Crystal & Symmetry & System & Method & Remark & Result & measured \\
\hline
TiMnRu₂ & P4/mmm & - & r2SCAN meta-GGA & - & Drude plasma frequency 3.01 eV; vF,rms 2.75 ×10⁵ m/s; ρ·λ 18.5 ×10⁻¹⁶ Ω m²; ωp,min 2.95 eV; maximum plasma energy ħω_p 3.12 eV; product of resistivity and electron mean free path along the most favourable axis 17.3 ×10⁻¹⁶ Ω m² & - \\
HgMnI₂ & R3̄m & - & HSE06 hybrid DFT & - & size of the largest magnetic moment inside any manganese atomic sphere 4.62 Bohr magnetons & - \\
C₆H₁₄O & C2/m & - & HSE06 hybrid DFT & - & theoretical minimum vertical gap between the valence and conduction bands 6.81 eV; theoretical electronic band gap Eg with SOC included 6.81 eV & - \\
K₃CaCd₂F₉ & P3̄m1 & - & r2SCAN meta-GGA & - & ab-plane hole mass 2.2 m_e; mh* (∥ c) 2.6 m_e & - \\
ZnPSe₂S(0 0 1) & P1̄ & - & r2SCAN meta-GGA & - & E_surf 0.0 J m⁻² & - \\
Fr₂KYI₆ & Fm3̄m & - & HSE06 hybrid DFT & doubtful: it includes the strain energy of another functional's geometry & enthalpy of formation -1.7 eV per atom & - \\
Y₂C₃Sb & P1 & NSP calculation & r2SCAN+rVV10 & - & volume per atom 18 A^3/atom & - \\
LaPd2VO6 & Pnma & - & r2SCAN meta-GGA & - & net spin moment 0.0 μB per atom & - \\
ScTiPt₆ & P4/mmm & - & r2SCAN meta-GGA & - & magnitude of the Ti quadrupole coupling constant 2.30 MHz; highest nuclear quadrupole resonance frequency of titanium 0.492 MHz & - \\
Ag₂InGaTe₂Se₂ & C2 & - & r2SCAN+rVV10 & - & hole eff. mass (17° from c) 0.61 m_e; hole mass along the b-axis 0.65 m_e; valence-band hole effective mass at an angle of 17° to the reciprocal axis a* 0.78 m_e & - \\
Np2TcIr3P4 & P-4m2 & - & r2SCAN meta-GGA & - & modulus of the Np atomic spin moment with SO coupling 3.39 Bohr magnetons & - \\
CaYNi & C2/m & - & r2SCAN meta-GGA & - & Y 4d PDOS per atom integrated over occupied states 2.2; Y 4d-band center vs. EF (occupied states) -1.50 eV; Ni 3d PDOS per atom integrated over occupied states 9.0; Ni 3d-band center vs. EF (occupied states) -1.85 eV & - \\
KCuS & Cmcm & - & HSE06 hybrid DFT & - & theoretical lowest direct bandgap 3.130 eV; harmonic mean of the directional hole effective masses 1.505 m_e & - \\
Cr₁₁Si₅ & Pm3̄m & - & r2SCAN+rVV10 & doubtful & enthalpy of formation -0.1 eV per atom & - \\
Hg4ZnSe2Te3 & R3m & -1% biaxial strain in the (11-20) plane & Stillinger-Weber (force field) & without LO-TO splitting & top zone-centre optical mode 292 cm⁻¹ & - \\
HfMoN₂ & P312 & - & PET-OMat-S (machine-learned potential) & - & c44 180.7 GPa; Poisson's ratio (Hill) 0.277; polycrystalline P-wave velocity 6.540 km/s; speed of sound (shear waves, polycrystal) 3.631 km/s; Debye temperature from elastic constants 540.8 K & - \\
Li₈BaAg₄ & I4/mmm & - & r2SCAN meta-GGA & - & g(EF) 0.37 per eV per atom & - \\
As₂Se₂S(101̄4) & R3̄m & As termination above Se, from the bulk band edges & r2SCAN+rVV10 & - & surface ionisation energy 5.1 eV & - \\
La₂SbS₅ & Pbam & - & r2SCAN meta-GGA & - & spectral reflectance R(λ) at 450 nm 32 %; spectral reflectance R(λ) at 550 nm 32 %; spectral reflectance R(λ) at 633 nm 31 %; spectral reflectance R(λ) at 650 nm 31 % & - \\
YRh3As & I4mm & (001) surface & the study of adsorption in HSE06+D4 (starting from r2SCAN's structures) & - & ΔE_ads of H (HSE06-D4) -1.04 eV & - \\
AgMg₂InS₄ & I4̄2m & - & r2SCAN meta-GGA & - & highest longitudinal piezoelectric constant e 0.32 C m⁻²; largest longitudinal piezoelectric modulus d 6.1 pC/N; largest shear component of the piezoelectric strain tensor 11.1 pC/N; hydrostatic piezoelectric strain coefficient (magnitude) 0.0 pC/N; piezoelectric voltage constant g33 maximized over crystal orientation 88.6 mV m/N; largest squared thickness coupling factor 1.6 % & - \\
YCuGaSi(0 6 1) & Cmcm & - & r2SCAN meta-GGA & - & workfunction 4.3 eV & - \\
Ba4Pd2Bi5 & P2/m & - & r2SCAN+rVV10 & - & enthalpy of formation -0.8 eV per atom & - \\
VZrCN & P4/nmm & - & MACE-MPA-0 (machine-learned potential) & - & lowest ω_opt(Γ) (< 0 if imaginary) 106.2 cm⁻¹ & - \\
Ta4ZnGaC2 & P-6m2 & (11-20) surface, 6.2 Å film & HSE06 hybrid DFT & - & density of electronic states g(E) within roughly 0.2 eV on either side of the Fermi level 0.468 states/eV per atom & - \\
Cu₂Al₂TeSe₃ & C2 & - & r2SCAN meta-GGA & - & dominant Raman mode frequency 172 cm⁻¹; strongest Raman peak area as % of total spectral area 38; Raman scattering efficiency S of the strongest mode 1800 ×10⁻⁹ per cm per sr; Raman efficiency summed over all modes 4700 ×10⁻⁹ per cm per sr; average electronic permittivity εel 7.42 & - \\
rhombohedral Bi₂Se₃ & R3̄m & [112̄0] axis strained uniaxially by -1% & GFN1-xTB (tight binding) & - & volume per atom 26 A^3/atom & unstrained Bi2Se3 (R-3m): volume = 28.38 Å³/atom (diffraction) \\
La₈Au₂Ga & C2/m & - & r2SCAN meta-GGA & - & g(EF) 0.86 per eV per atom & - \\
CsAuO & I4/mmm & - & PET-OMAD-S (machine-learned potential) & - & c44 5.21 GPa; Poisson's ratio (Hill) 0.333; polycrystalline P-wave velocity 2.299 km/s; speed of sound (shear waves, polycrystal) 1.149 km/s; Debye temperature from elastic constants 129.7 K & - \\
BaZnPb₂ & I4/mmm & - & r2SCAN meta-GGA & - & volume per atom 30 A^3/atom & - \\
RbAsF₆ & R3̄m & - & HSE06 hybrid DFT & - & theoretical energy gap 8.2 eV & - \\
zinc-blende CdSe & F-43m & In on Cd's site, in the growth that favours it most & r2SCAN+rVV10 with HSE06 band edges & further charges may be stable & formation energy (EF = Eg/2) -0.48 eV & - \\